Calculated properties

crystal & space group & case & functional & result & measured \\
\hline
AsSb2Te4 & #166 & - & r2SCAN+rVV10 & lattice parameter a 4.347 angstrom; unit cell dimension c 38.88 angstrom; density ρ 6.490 g/cm3; nearest-neighbor distance averaged over all atoms 2.987 angstrom & - \\
Cs2VI3F & #71 & uniaxial strain ε = +3% along [010] & HSE06 & lattice parameter a 4.275 angstrom; b 6.354 angstrom; unit cell dimension c 19.73 angstrom; density ρ 4.440 g/cm3; nearest-neighbor distance averaged over all atoms 2.955 angstrom; smallest first-neighbour distance of vanadium 2.138 angstrom & - \\
NiCu3Ag2 intermetallic & #164 & - & r²SCAN & lattice parameter a 2.691 angstrom; unit cell dimension c 12.77 angstrom; density ρ 9.641 g/cm3; nearest-neighbor distance averaged over all atoms 2.578 angstrom; smallest first-neighbour distance of silver 2.691 angstrom; distance from silver to the furthest atom in its first coordination sphere 2.727 angstrom & - \\
CaRhIrSn2 intermetallic & #129 & - & r²SCAN & lattice parameter a 4.460 angstrom; unit cell dimension c 10.82 angstrom & - \\
zirconium titanium selenide ZrTiSe4 & #10 & - & r2SCAN+D3(BJ) & lattice parameter a 6.082 angstrom; b 3.671 angstrom; unit cell dimension c 6.360 angstrom; density ρ 5.320 g/cm3; nearest-neighbor distance averaged over all atoms 2.590 angstrom; β angle of the conventional unit cell 90.05 degrees & - \\
hafnium nickel phosphide HfNiP & #62 & vanadium replacing Hf, on 1 of 8 sublattice sites & r²SCAN & lattice parameter a 6.229 angstrom; b 3.661 angstrom; unit cell dimension c 7.073 angstrom; average distance from the dopant site to its 11 nearest neighbors 2.717 angstrom; change in average atomic volume -1.847 % & - \\
MgZn4Se2Te3 & #160 & uniaxial strain ε = +2% along [1-100] & HSE06 & lattice parameter a 4.312 angstrom; unit cell dimension c 52.32 angstrom; density ρ 4.955 g/cm3; nearest-neighbor distance averaged over all atoms 2.573 angstrom; smallest first-neighbour distance of magnesium 2.716 angstrom; distance from magnesium to the furthest atom in its first coordination sphere 2.794 angstrom & - \\
titanium niobium germanide Ti2NbGe2 & #127 & - & r²SCAN & lattice parameter a 6.817 angstrom; unit cell dimension c 3.476 angstrom; density ρ 6.864 g/cm3; nearest-neighbor distance averaged over all atoms 2.576 angstrom; shortest nearest-neighbor distance 2.521 angstrom & - \\
GeSi5 & #187 & - & r²SCAN & lattice parameter a 3.858 angstrom; unit cell dimension c 19.13 angstrom & - \\
Pb3GeSn2 & #156 & - & r²SCAN & lattice parameter a 4.676 angstrom; unit cell dimension c 11.55 angstrom; density ρ 7.074 g/cm3; nearest-neighbor distance averaged over all atoms 2.806 angstrom & - \\
Ta2V3Mo intermetallic & #166 & - & r²SCAN & lattice parameter a 5.096 angstrom; unit cell dimension c 12.34 angstrom & - \\
α-sodium tetrathiophosphate & - & - & HSEsol & lattice parameter a 6.885 angstrom; unit cell dimension c 7.031 angstrom & a = 6.952, c = 7.076 Å (tetragonal) \\
α-Bi2SeO5 & - & - & r2SCAN+D3(BJ) & lattice parameter a 11.36 angstrom; b 16.27 angstrom; unit cell dimension c 5.480 angstrom; density ρ 7.567 g/cm3; nearest-neighbor distance averaged over all atoms 1.928 angstrom & a = 11.425, b = 16.244, c = 5.487 Å (293 K, diffraction, on the paper's own axes) \\
Pb7O4(BO3)Br3 & #15 & - & vdW-DF2 & lattice parameter a 17.183 angstrom; b 9.216 angstrom; unit cell dimension c 22.315 angstrom; unit-cell angle β 97.57 degrees & - \\
CdZn3O4 & Pmn21 & Se substituting for O (site 1 of 3), 1 in 16 & r²SCAN & lattice parameter a 6.741 angstrom; b 5.879 angstrom; unit cell dimension c 5.370 angstrom; average distance from the dopant site to its 4 nearest neighbors 2.440 angstrom; change in average atomic volume 4.011 % & - \\
Ga2SeS & #10 & uniaxial strain ε = -0.5% along [010] & PBEsol & lattice parameter a 4.550 angstrom; b 3.738 angstrom; unit cell dimension c 9.908 angstrom; density ρ 4.937 g/cm3; nearest-neighbor distance averaged over all atoms 2.393 angstrom; smallest first-neighbour distance of gallium 2.368 angstrom & - \\
MgY2Se4 & C2 & - & PBEsol & lattice parameter a 8.402 angstrom; b 12.65 angstrom; unit cell dimension c 5.940 angstrom; density ρ 3.853 g/cm3; nearest-neighbor distance averaged over all atoms 2.620 angstrom & - \\
Sn2Si3Ge3 & Pm & +2% uniaxial strain along [001] & r²SCAN & lattice parameter a 6.745 angstrom; b 4.061 angstrom; unit cell dimension c 7.222 angstrom; density ρ 4.529 g/cm3; nearest-neighbor distance averaged over all atoms 2.461 angstrom; smallest first-neighbour distance of germanium 2.406 angstrom & - \\
yttrium zinc platinum oxide Y2ZnPtO6 & #12 & - & HSE06 & lattice parameter a 9.726 angstrom; b 5.405 angstrom; unit cell dimension c 5.415 angstrom; density ρ 7.476 g/cm3; nearest-neighbor distance averaged over all atoms 2.047 angstrom; β angle of the conventional unit cell 123.5 degrees & - \\
Si4C3Ge & #25 & under 12 GPa & r²SCAN & lattice parameter a 3.044 angstrom; b 6.635 angstrom; unit cell dimension c 4.580 angstrom; density ρ 3.967 g/cm3; nearest-neighbor distance averaged over all atoms 1.919 angstrom; smallest first-neighbour distance of germanium 2.259 angstrom & - \\
chalcopyrite silver aluminium diselenide & - & under 0.5 GPa & r²SCAN & lattice parameter a 5.989 angstrom; unit cell dimension c 10.89 angstrom; density ρ 4.979 g/cm3; nearest-neighbor distance averaged over all atoms 2.458 angstrom; smallest first-neighbour distance of selenium 2.392 angstrom; distance from selenium to the furthest atom in its first coordination sphere 2.655 angstrom & AgAlSe2 (I-42d) at ambient pressure: a = 5.968 Å; AgAlSe2 (chalcopyrite, I-42d) at ambient pressure: density = 5.07 g/cm³ (X-ray) \\
IrPt4 intermetallic & #87 & - & r²SCAN & lattice parameter a 6.203 angstrom; unit cell dimension c 3.913 angstrom; density ρ 21.45 g/cm3; nearest-neighbor distance averaged over all atoms 2.756 angstrom; average distance from Ir to its 12 nearest neighbors 2.766 angstrom & - \\
InFeIr2 intermetallic & #225 & - & PBEsol & lattice parameter a 6.203 angstrom; density ρ 15.45 g/cm3; nearest-neighbor distance averaged over all atoms 2.686 angstrom & - \\
Ca4Sb2S & #122 & +1% (001) biaxial strain & HSE06 & lattice parameter a 9.246 angstrom; unit cell dimension c 9.479 angstrom; density ρ 3.573 g/cm3; nearest-neighbor distance averaged over all atoms 3.001 angstrom; smallest first-neighbour distance of sulfur 2.969 angstrom; distance from sulfur to the furthest atom in its first coordination sphere 2.969 angstrom & - \\
Mo3Ag intermetallic & #10 & - & r²SCAN & lattice parameter a 2.657 angstrom; b 4.478 angstrom; unit cell dimension c 5.502 angstrom; density ρ 10.28 g/cm3; nearest-neighbor distance averaged over all atoms 2.657 angstrom; β angle of the conventional unit cell 102.4 degrees & - \\
LaAg2Zn intermetallic & #15 & - & PBEsol & lattice parameter a 5.460 angstrom; b 12.96 angstrom; unit cell dimension c 5.436 angstrom; density ρ 8.300 g/cm3; nearest-neighbor distance averaged over all atoms 2.758 angstrom; β angle of the conventional unit cell 119.1 degrees & - \\
Ba2V4Te3O18 & #15 & - & r²SCAN & lattice parameter a 19.897 angstrom; b 5.672 angstrom; unit cell dimension c 14.824 angstrom; unit-cell angle β 99.09 degrees & - \\
Co2Al5 intermetallic & #194 & - & r2SCAN0 & lattice parameter a 7.591 angstrom; unit cell dimension c 7.448 angstrom & a = 7.656, c = 7.593 Å \\
YCd4O(BO3)3 & #8 & - & optB86b-vdW & lattice parameter a 7.940 angstrom; b 15.762 angstrom; unit cell dimension c 3.494 angstrom; unit-cell angle β 99.73 degrees & - \\
titanium platinum nickel germanide Ti5Pt4NiGe5 & #8 & - & r²SCAN & lattice parameter a 7.210 angstrom; b 4.163 angstrom; unit cell dimension c 17.18 angstrom & - \\
niobium(III) nitride (NbN) & #189 & - & r²SCAN & lattice parameter a 5.226 angstrom; unit cell dimension c 2.908 angstrom & - \\
W3MoS3Se5 & #156 & -1% (0001) biaxial strain & r2SCAN+D3(BJ) & lattice parameter a 3.214 angstrom; unit cell dimension c 25.74 angstrom; density ρ 8.207 g/cm3; nearest-neighbor distance averaged over all atoms 2.460 angstrom; smallest first-neighbour distance of selenium 2.507 angstrom; distance from selenium to the furthest atom in its first coordination sphere 2.519 angstrom & - \\